Computed values

r2SCAN run on cubic nickel diphosphide in Pa-3, no. 205 finished: ZPE-induced relative change in equilibrium volume = 0.60 % of volume, 300 K volume = 13.55 Å³ per atom, density at 300 K = 4.93 g/cc, static bulk modulus = 156 GPa, bulk modulus B at 0 K = 152 GPa, bulk modulus B at 300 K = 150 GPa; vs experimental value: density 4.7 g/cm³ (pyrite); NiP2 (C2/c): volume 14.59 Å³/atom (diffraction)